First-principles data

Within r2SCAN, tetragonal YFeCoSi2 (P4/nmm) is found to have a density of 5.76 g/cm³, a cohesive energy of 5.23 eV/atom and a states at Fermi level of 0.363 per eV per atom.

Within r²SCAN+D3(BJ), trigonal MgLi2O2 (P-3m1) is found to have a mean electron mass of 0.54 electron masses.

orthorhombic K3In2Bi3 (Cmcm) was studied in r²SCAN+rVV10, where its density equals 5.65 g/cm³, its energy above competing phases equals 8 meV/atom, its cohesive energy equals 2.39 eV/atom and its states at Fermi level equals 0.064 per eV per atom.

tetragonal Rb2CoH5 (P4/mmm) was studied in r2SCAN, where its highest vibration at Γ, without the longitudinal shift equals 1772 cm⁻¹, its frequency of the strongest infrared line equals 700 cm⁻¹, its share of the strongest infrared line in the strength of all equals 54 %, its strength of the strongest infrared line equals 7033 km/mol per formula unit and its strength per volume of all the infrared lines equals 101.30 km/mol per Å³.

tetragonal SrInSn2 (P4/mmm) was studied in r2SCAN, where its energy of formation equals -0.39 eV per atom.

Within PBE, tetragonal DyNi2Si2 (I4/mmm) (remark: 4f moments left out) is found to have a net moment of 0.00 μB per atom.

anduoite (RuAs2) (-1% biaxial strain in the (001) plane) was studied in PBEsol, where its lattice constant a equals 5.378 Å, its lattice constant b equals 6.109 Å, its lattice constant c equals 2.984 Å, its density equals 8.501 g/cm³, its mean distance to the nearest neighbour equals 2.412 Å and its shortest distance from Ru to its first shell of neighbours equals 2.412 Å. When RuAs2 (Pnnm) is measured, a = 5.41, b = 6.17 Å (on the paper's own axes). When unstrained RuAs2 (loellingite, Pnnm) is measured, the density is 8.364 g/cm³ (298 K).

tetragonal NbMo2Si6 (I4/mmm) (no spin) was studied in r2SCAN, where its density equals 6.08 g/cm³, its cohesive energy equals 5.53 eV/atom and its states at Fermi level equals 0.195 per eV per atom.